First-principles data

compound, space group, case, theory, remark, result, measured
Cs2(OH)Br, P21/m, -, r2SCAN+rVV10, -, mean electron effective mass 0.39 electron masses, -
Zr2GePTe2, "P-4m2, No. 115", with the lattice vectors of Zr2GeAsTe2, HSE06+D3(BJ), -, density of states within about 0.2 eV of the Fermi level 0.254 states/eV per atom, -
TaPdPt2 (213), "I4/mmm, No. 139", -, DFT-r2SCAN, -, surface energy 2.42 J/m², -
La2Zr3Zn2, "R3m, No. 160", -, DFT-r2SCAN, -, permittivity at 633 nm (ε1) -2.9; permittivity at 633 nm (ε2) 26, -
Ti2Pb, "Cmcm, No. 63", -, DFT-HSE06, doubtful: it relaxed to a cell whose proportions differ from the given one's by over 8%, elastic Debye temperature 249.8 K, -
Nb4GaB, "P4/mcc, No. 124", -, DFT-r2SCAN, -, interband ε2 (3 eV) 18; interband ε2 (5 eV) 12, -
Ba2PbB6O12, "R-3c, No. 167", -, DFT-r2SCAN, -, elastic constant (C11) 134 GPa; elastic constant (C12) 61.0 GPa; elastic constant (C13) 28.1 GPa; elastic constant (C33) 44.9 GPa; elastic constant (C44) 6.7 GPa; elastic constant (C14) 4.4 GPa, -
MgNb2O6, C2/m, -, DFT-r2SCAN, -, calculated band gap 4.39 eV, "MgNb2O6 (Pbcn): optical gap = 4.2 eV (single crystal, 15 K, optical absorption edge)"